Simulation summary

## ZrV5Sn2 (P-4m2)
PET-OMat-S (machine-learned potential) results
lowest Γ-point phonon frequency excluding acoustic modes (imaginary reported as negative): 79.21 cm⁻¹

## CaSc2Co9 (R-3m)
r²SCAN results
ω_p: 3.24 eV
Fermi-surface rms average of v_F: 2.55 ×10⁵ m/s
resistivity–mean free path product (ρλ): 16.3 ×10⁻¹⁶ Ω m²
min. plasma freq.: 3.17 eV
largest intraband plasma frequency: 3.28 eV
resistivity scaling figure of merit ρλ for the best axis: 15.7 ×10⁻¹⁶ Ω m²

## rhombohedral Pt₂PdCoLa₆ (R3)
r²SCAN results
La 5d partial density of states at the Fermi level per eV per La atom: 0.82
La 4f partial density of states at the Fermi level per eV per La atom: 0.081
Co 3d partial density of states at the Fermi level per eV per Co atom: 0.31
Pd 4d partial density of states at the Fermi level per eV per Pd atom: 0.091
Pt 5d partial density of states at the Fermi level per eV per Pt atom: 0.097

## orthorhombic SnNiSe₄ (Imma)
r²SCAN results
volume-specific absorption cross-section σ_abs/V of a small sphere in H₂O (400–700 nm): 14 μm²/μm³
volume-specific absorption cross-section σ_abs/V of a small sphere in H₂O (700–1350 nm): 5.1 μm²/μm³

## trigonal MoNaCsBr₆ (P312)
r²SCAN+U+rVV10 results
saturation magnetization: 0.067 T

## tetragonal ordered FeRh₃Al₁.₅Ga₀.₅ (I4mm)
r²SCAN results
crystallographic density D_x: 9.146 g/cm^3
⟨d_NN⟩: 2.577 angstrom
lattice parameter along the a axis: 4.218 angstrom
cell length c: 17.95 angstrom
average distance between Al and its 8 nearest neighbours: 2.580 angstrom
average distance between Ga and its 8 nearest neighbours: 2.583 angstrom

## orthorhombic Fe₅B₂ (Cmmm)
r²SCAN+rVV10 results
magnetization M: 1.73 μB per atom

## amorphous Nb58Si19Ti16Ge7 oxide
r²SCAN+rVV10 results
remark: a learned potential made the glass
dens.: 3.797 g/cm^3
Young's modulus: 72.975 GPa
⟨CN_cation⟩: 5.032
mean bond length: 1.878 angstrom
ΔE_f: -2.843 eV per atom

## trigonal Mo₂FeCsO₈ (P3̄m1)
r²SCAN+U results
2p orbital population per O atom (occupied states): 4.8
occupied O 2p band center relative to the valence band maximum: -1.85 eV

## monoclinic VZrO₄ (C2/m)
HSE results
ε_∞: 4.30
refractive index: 2.07
birefringence magnitude: 0.096
optical reflectivity at photon energies below E_g: 0.122
electronic part of the polarisability (α_el): 9.86 Å³ per formula unit

## C2/c Li₃TaO₄(001)/Pm3̄m BaZrO₃(100)
r²SCAN+rVV10 results
work of separation W_sep: 2.25 J m-2
shortest film–substrate distance: 2.04 angstrom
interfacial dipole energy: 0.766 eV

## orthorhombic Sn₂Ag₂Ba (Fmmm)
HSE12s results
D(E) averaged from about 0.4 eV below to about 0.4 eV above E_F: 0.345 states/eV per atom

## NiGe contact to 6H-SiC(0001)
r²SCAN with HSE06 band edges results
remark: this method failed its lab check
Schottky barrier to the conduction band: 1.28 eV
Schottky barrier to the valence band: 1.63 eV

## hexagonal Zn₆Ca₂Ba (P6/mmm)
r²SCAN results
bulk elastic modulus: 38 GPa

## sinoite (disilicon dinitride oxide), P-on-Si substitution
r²SCAN results
remark: some electrons of P_Si(-3) may be the host's own
metastable (−3/−2) charge transition level above the VBM: 5.00 eV

## orthorhombic MnCoSi (Pnma), +2% biaxial strain in the (001) plane
MS1 results
D(E) averaged from about 0.4 eV below to about 0.4 eV above E_F: 0.376 states/eV per atom
spin polarization near the Fermi level: -30.03 %
maximum local spin moment: 3.255 μ_B
experiment: unstrained MnCoSi (TiNiSi type, Pnma): ordered moment = 3 μB (for Mn, approximate)

## FeCr2S4 (C2/m), -0.8% biaxial strain in the (001) plane
OFR2 results
calculated band-gap energy: 0.00 eV

## orthorhombic GdBa₄SbO₈ (Cmmm)
r²SCAN results
Weiss constant θ: -0.25 K

## monoclinic UBa₂Tl₃S₆ (C2/m)
r²SCAN+rVV10 results
mean Bader basin volume V_Bader of Tl: 32.6 Å^3
mean Bader basin volume V_Bader of Ba: 27.3 Å^3
mean Bader basin volume V_Bader of U: 18.6 Å^3
mean Bader basin volume V_Bader of S: 31.0 Å^3

## hexagonal NpRb₂Si₃O₉ (P6₃/m)
r²SCAN+U results
formation enthalpy: -3.09 eV per atom

## film of largely disordered NiZr on ZrO₂
r²SCAN results
remark: a learned potential made the glass; this method failed its lab check
gate electrode EWF: 3.625 eV

## burnt lime, (111) in-plane biaxial strain of -0.8%
SevenNet-l3i5 (machine-learned potential) results
atomic volume: 14.0 Å³ per atom
experiment: unstrained CaO (Fm-3m): volume = 13.94 Å³/atom (298 K, diffraction)

## MgNi6In6 (Immm)
r²SCAN results
atomic volume: 16.0 Å³ per atom

## Sr2Pd3AlSn4 (P-4m2)
r²SCAN results
abs(C_Q) for Al: 4.38 MHz
maximum aluminum nuclear quadrupole resonance (NQR) frequency: 1.31 MHz

## monoclinic ZnCu₂SiSe₂S₂ (110) (C2), outermost layer half a layer of Se, subsurface Zn, from the bulk band edges
HSE results
surface ionization potential: 5.80 eV

## tetragonal Ga₃Au₄Ca₂Sb (P4̄m2)
r²SCAN results
atomic volume: 21.5 Å³ per atom

## V₃Ba₅O₁₂F apatite, antisite O on the F sublattice
r²SCAN with HSE06 band edges results
emission FWHM at room temperature for electron capture in charge state 0: 0.61 eV

## monoclinic Sn₂Sr₂As₂P (C2/m)
r²SCAN+rVV10 results
N(E_F) with SOC: 0.20 per eV per atom

## tetragonal Ga₂Mg₂SrN₄ (P4/m)
r²SCAN results
calculated band-gap energy: 2.17 eV

## rhombohedral GdTlS₂ (R3̄m)
r²SCAN+rVV10 results
modulus of elasticity in shear: 28.7 GPa
Young's modulus: 72.6 GPa
Poisson coefficient: 0.26
crystallographic density D_x: 6.72 g/cm^3
bulk modulus (K): 51.2 GPa
universal anisotropy: 0.64

## orthorhombic GaAu₃Mn (Cmcm)
r²SCAN results
NN Au–Ga separation: 2.74 angstrom
NN Mn–Au separation: 2.76 angstrom
nearest-neighbour Au–Au distance: 2.79 angstrom

## orthorhombic RhCuTe (Pnma)
r²SCAN+rVV10 results
crystallographic density D_x: 9.97 g/cm^3
decomposition energy ΔE_d (compound minus competing phases): 233 meV per atom
crystal binding energy relative to isolated atoms: 4.19 eV per atom
density of states at the Fermi level: 0.39 per eV per atom